First-principles data

Ba2AgAu in Amm2
functional: DFT (r2SCAN)
cell volume per atom: 34.9 Å³/atom

GaCdBaGe2 in No. 119
functional: DFT (PBEsol)
cell volume per atom: 23.6 Å³/atom

RuCrNb2 in No. 123
functional: DFT (r2SCAN)
cell volume per atom: 15.2 Å³/atom

AlZnCl4 in No. 2
functional: r2SCAN+D3(BJ)
cell volume per atom: 26.0 Å³/atom

In4YLa3 in No. 123, +3% uniaxial deformation along [100]
functional: DFT (PBEsol)
cell volume per atom: 28.5 Å³/atom

Na8As2Te in No. 71
functional: r2SCAN+rVV10
cell volume per atom: 24.4 Å³/atom

ZrRb2ClI4Br in No. 107
functional: DFT (PBEsol)
cell volume per atom: 38.3 Å³/atom

BaCa2Zn2 in Cmmm
functional: r2SCAN+SOC
cell volume per atom: 33.5 Å³/atom

In4HfSc5 in No. 123
functional: DFT (r2SCAN)
cell volume per atom: 22.5 Å³/atom

Al2GaCo in No. 63, -2% isotropic strain within the (010) plane
functional: r2SCAN+rVV10
cell volume per atom: 13.3 Å³/atom

Pt4Sr5 in No. 62
functional: DFT (r2SCAN)
cell volume per atom: 27.9 Å³/atom

Ti12CuZn3 in P4/mmm
functional: DFT (r2SCAN)
cell volume per atom: 16.0 Å³/atom

Ga3ZrHf2 in No. 65
functional: PET-OMat-S (machine-learned potential)
cell volume per atom: 18.5 Å³/atom

Ti3Ru2Ag in P4/mmm
functional: DFT (r2SCAN)
cell volume per atom: 15.4 Å³/atom

BiGaNa in No. 12
functional: PET-OMat-S (machine-learned potential)
cell volume per atom: 30.0 Å³/atom

GeSe in Pmma
functional: rev-vdW-DF2
cell volume per atom: 29.5 Å³/atom
measured: GeSe (Pnma): volume = 22.91 Å³/atom (diffraction)

Pd21Rh3Y8 in No. 99
functional: DFT (r2SCAN)
cell volume per atom: 17.0 Å³/atom

ordered BaZn2Si1.5Ge0.5 in No. 38
functional: DFT (PBEsol)
cell volume per atom: 20.0 Å³/atom

Zn3AgCu2 in No. 123
functional: DFT (r2SCAN)
cell volume per atom: 13.5 Å³/atom

pseudobrookite TiSc2O5
functional: DFT (r2SCAN)
cell volume per atom: 12.5 Å³/atom

La2Au4AgSn3 in P-4m2
functional: DFT (PBEsol)
cell volume per atom: 23.2 Å³/atom

NiV2Te4 in C2/m
functional: HSE12
cell volume per atom: 20.7 Å³/atom

SiTe3 in No. 140
functional: r2SCAN+rVV10
cell volume per atom: 35.3 Å³/atom

TlSiP in No. 160
functional: DFT (r2SCAN)
cell volume per atom: 24.6 Å³/atom